potassium hydrogen carbonate [P-1]
functional: r2SCAN+rVV10
E_form: -1.7 eV atom⁻¹

BaMgSi [P63/mmc]
functional: r2SCAN
calculated density: 3.44 g cm⁻³
E_coh: 3.19 eV atom⁻¹
experiment: BaMgSi (anti-PbFCl type, P4/nmm): density = 3.76 g/cm³ (from cell volume, X-ray)

NaZnBN2 [I-4m2]
functional: a calculation of effective masses (r2SCAN on HSE06's structure, without spin-orbit coupling)
m_h* along the lightest direction: 0.61 mₑ
maximum eigenvalue of the hole effective-mass tensor: 1.27 mₑ
vertical energy spacing from the valence band edge to the next band below: 0.00 eV
smallest r²SCAN direct gap between the first and second conduction bands near the band edge: 3.13 eV
minimum splitting between the top two valence bands near the VBM: 0.00 eV

cuprous mercuric iodide [I-42m], gap: HSE06, wavelength: 1550, thickness: 500
functional: r2SCAN+rVV10 with independent particles and HSE06's gap, where absorption reaches 1 per μm
threshold energy hν for an absorption coefficient of 1 per micron: 1.65 eV

fluorite-type CoSi2 [Fm-3m], +1% uniaxial strain along [110]
functional: PBEsol
average DOS within approximately ±0.2 eV of the Fermi level: 0.342 states/eV per atom
mean carrier speed at the Fermi energy: 7.466 10⁵ m/s
free-carrier plasma energy averaged over all directions: 6.441 eV
orientation-averaged ρλ product: 9.232 10⁻¹⁶ Ω m²
strain-induced change in total energy: 0.891 meV atom⁻¹
σ (uniaxial, tension positive): 2.282 GPa
experiment: unstrained CoSi2 (Fm-3m): plasma energy = 5.8 eV (optical)

FeCrO3 [C2/m]
functional: r2SCAN+U
calculated density: 4.79 g cm⁻³
energy relative to competing phases: 38 meV atom⁻¹
experiment: FeCrO3 (R-3c): density = 5 g/cm³

CaIn2Si2 [P4mm]
functional: PBE+D3(BJ)
frequency of the lowest Γ-point optical mode (negative values denote imaginary frequencies): 36.65 1/cm

thenardite (Na2SO4) [Fddd]
functional: r2SCAN
computed energy band gap: 5.9 eV

B2AsSb [R3m]
functional: mBJ
harmonic average of the effective mass of holes over crystal directions: 0.245 mₑ

MgCdAl4O8 [F-43m], +3% biaxial strain parallel to (001)
functional: HSE06@PBE
computed energy band gap: 4.8 eV

chromium ditelluride [Pnnm]
functional: r2SCAN
calculated density: 6.67 g cm⁻³
energy relative to competing phases: 37 meV atom⁻¹
E_coh: 3.02 eV atom⁻¹
DOS at E_F: 0.39 per eV per atom

AlCu [P4/mmm]
functional: LDA
cell volume per atom: 13 Å³/atom
experiment: AlCu (C2/m): volume = 14.03 Å³/atom (diffraction)

Li4Hf2TaV [Pmm2], superlattice with a 1 + 1 repeat
functional: PET-OMAD-S (machine-learned potential)
Voigt–Reuss–Hill shear modulus: 23.75 GPa
Hill Young's modulus E_H: 63.20 GPa

La2MgSi2Te2 [R-3m]
functional: r2SCAN
calculated density: 5.49 g cm⁻³
energy relative to competing phases: 18 meV atom⁻¹
E_coh: 4.50 eV atom⁻¹
DOS at E_F: 0.25 per eV per atom

ZnTe [F-43m], at 3 GPa
functional: PET-OMAD-S (machine-learned potential)
remark: without LO-TO splitting
ω_max(Γ): 202 1/cm
experiment: ZnTe (zinc blende, F-43m) at ambient pressure: highest zone-centre phonon = 177 cm⁻¹ (single crystal, 300 K, off-resonance Raman)

ThMnGe [P4/nmm]
functional: r2SCAN with spin-orbit coupling, self-consistent
magnetic anisotropy energy density K calculated self-consistently with r²SCAN: 2.90 MJ/m³
self-consistent r2SCAN magnetic anisotropy energy per magnetic atom: 1.172 meV

KInAt4 [I-42m], temperature: 300
functional: self-consistent phonons (a learned potential corrected by r2SCAN, on DFT's structure as the potential relaxed it when warm)
static ω_min in the supercell (SCPH, r2SCAN-corrected ML potential, T = 300 K): -5 1/cm
SCPH static frequency of the lowest cell-doubling phonon at 300 K with an r2SCAN-corrected MLIP: -5 1/cm
lowest static optical phonon frequency at Γ (SCPH, r²SCAN-corrected potential, 300 K): 14 1/cm
static frequency of the lowest zone-center optical phonon, if polar, at 300 K (SCPH, r2SCAN-corrected potential): 14 1/cm
σ^A (300 K, SCPH, r²SCAN-corrected MLIP, incl. zero-point motion): 0.40
F_vib(300 K, SCPH, r2SCAN-corrected MLIP): -116.9 meV atom⁻¹

Heusler LuPd2Pb
functional: LDA
average DOS within approximately ±0.2 eV of the Fermi level: 0.439 states/eV per atom
mean carrier speed at the Fermi energy: 6.152 10⁵ m/s

defect chalcopyrite cadmium indium selenide [I-4]
functional: r2SCAN+rVV10
calculated density: 5.46 g cm⁻³
energy relative to competing phases: -25 meV atom⁻¹
E_coh: 3.20 eV atom⁻¹
experiment: density = 5.54 g/cm³ (β)

alpha-zirconium [P63/mmc], at p = 4.5 GPa
functional: PBEsol
relative volume change: -4.242 %

Y2Os3Be [P63/mmc]
functional: r2SCAN
cell volume per atom: 17 Å³/atom

Mn2SnS4 [Cmmm]
functional: r2SCAN
bipolar splitting: 0.00 eV

GaHfS4Cl [Pmmn]
functional: r2SCAN+rVV10
magnetic moment per atom: 0.0 μ_B/atom

NiCuSn2 [P-3m1]
functional: LDA (VWN)
average DOS within approximately ±0.2 eV of the Fermi level: 0.384 states/eV per atom
mean carrier speed at the Fermi energy: 8.686 10⁵ m/s

NaPd3Tl5 [P6/mmm]
functional: r2SCAN
cell volume per atom: 24 Å³/atom

PbFI [P4/nmm]
functional: PET-OMAD-S (machine-learned potential)
frequency of the lowest Γ-point optical mode (negative values denote imaginary frequencies): 38.14 1/cm

Zr2HfCN2 [I4/mmm]
functional: r2SCAN
frequency of the lowest Γ-point optical mode (negative values denote imaginary frequencies): 159.6 1/cm

NbIr3 [Pm-3m]
functional: PBE
cell volume per atom: 15 Å³/atom
experiment: volume = 14.75 Å³/atom (diffraction)

ordered AgTe1.5S0.5 [P-3m1]
functional: r2SCAN+rVV10
E_form: 0.0 eV atom⁻¹

Y2SbO2 [I4/mmm]
functional: PBEsol
magnetic moment per atom: 0.0 μ_B/atom

orthorhombic antiperovskite Ca3PN (010)
functional: r2SCAN+rVV10
remark: may be polar
specific surface energy: 1.3 J/m2

Cd7Se6Cl2 [Pm]
functional: r2SCAN+rVV10
magnetic moment per atom: 0.0 μ_B/atom